Computed values

Within r²SCAN, monoclinic LaTaTcO6 in #12 is found to have a volume of 13.6 Å³ per atom.
Within PET-MAD-S 1.6+D3(BJ) (machine-learned potential), monoclinic hafnium trisulfide in #11 (-0.5% uniaxial strain along [010]) is found to have a volume of 20.3 Å³ per atom.
Within SevenNet-0 (machine-learned potential), hexagonal RbBrF2 in #194 (-1% biaxial strain in the (0001) plane) is found to have a volume of 27.7 Å³ per atom.
In the lab, WIr (Pmma) shows a volume of 14.78 Å³/atom (diffraction). B19 WIr was studied in r²SCAN, where its volume equals 14.9 Å³ per atom.
Within r2SCAN+U, triclinic Li2Mn2OF6 in #2 is found to have a volume of 10.7 Å³ per atom.
Within r2SCAN+rVV10, monoclinic Li3BaSb2 in #12 is found to have a volume of 25.7 Å³ per atom.
Measurements on HgIn (R-3m) find a volume of 24.12 Å³/atom (diffraction). rhombohedral HgIn in #166 (no spin) was studied in r2SCAN+rVV10, where its volume equals 24.9 Å³ per atom.
Within r2SCAN+rVV10, monoclinic Sr2Pd2Bi3 in #12 is found to have a volume of 28.6 Å³ per atom.
Within r²SCAN, monoclinic GdGa3O6 in #12 is found to have a volume of 12.5 Å³ per atom.
Within r²SCAN, orthorhombic Ag2V2O7 in #43 is found to have a volume of 14.3 Å³ per atom.
Within r2SCAN+rVV10, orthorhombic chlorogermane in #36 is found to have a volume of 15.6 Å³ per atom.
Within WC, rhombohedral CsLaSTe in #160 is found to have a volume of 36.3 Å³ per atom.
tetragonal xenon dichloride in #139 was studied in r2SCAN+D3(BJ), where its volume equals 43.4 Å³ per atom.
Within r²SCAN, tetragonal CoMnFeS4 in #91 is found to have a volume of 17.1 Å³ per atom.
Within r²SCAN, YZrW4 in F-43m is found to have a volume of 19.2 Å³ per atom.
Measurements on C5H8NO3PS (P21/c) find a volume of 10.47 Å³/atom (180 K, diffraction). C5H8NO3PS in P21/c was studied in r2SCAN+rVV10, where its volume equals 10.0 Å³ per atom.
cubic CuCoZnGa in #216 was studied in GGA-PBEsol, where its volume equals 12.0 Å³ per atom.
triclinic Fe7O4(PO4)4 in #2 was studied in r2SCAN+U, where its volume equals 11.4 Å³ per atom.
monoclinic RbCoMnO4 in #11 was studied in r2SCAN+U, where its volume equals 13.2 Å³ per atom.
Within r2SCAN+U, FeAsO3 in C2/m is found to have a volume of 17.9 Å³ per atom.
orthorhombic CuMg2AlSe4 in #31 was studied in r²SCAN, where its volume equals 23.9 Å³ per atom.
Dy5V2O12 in P-1 was studied in r2SCAN+U, where its volume equals 12.7 Å³ per atom.
orthorhombic Zr2P2Te in #71 was studied in GGA-PBEsol, where its volume equals 24.0 Å³ per atom.
Within GGA-PBEsol, monoclinic La6HfSc2 in #12 is found to have a volume of 29.7 Å³ per atom.
trigonal CeHICl in #164 was studied in r2SCAN+rVV10, where its volume equals 25.4 Å³ per atom.
Within MACE-MPA-0+D3(BJ) (machine-learned potential), monoclinic SbTeBr in #11 is found to have a volume of 33.8 Å³ per atom.
monoclinic Sr2Cu(PO4)2 in #12 was studied in r²SCAN, where its volume equals 14.2 Å³ per atom.
Within GGA-PBEsol, hexagonal Sb3Se3O in #176 is found to have a volume of 25.6 Å³ per atom.
tetragonal FeCo4Al in #129 was studied in r²SCAN, where its volume equals 11.3 Å³ per atom.
Ba3Al2PuO8 in P-3m1 was studied in r2SCAN+U, where its volume equals 16.1 Å³ per atom.
In the lab, CrCl2 (Pnnm) shows a volume of 23.00 Å³/atom (diffraction). Within GGA-PBE, CrCl2 in Pnnm is found to have a volume of 25.7 Å³ per atom.
monoclinic Na5HClF3 in #8 was studied in GGA-PBEsol, where its volume equals 14.8 Å³ per atom.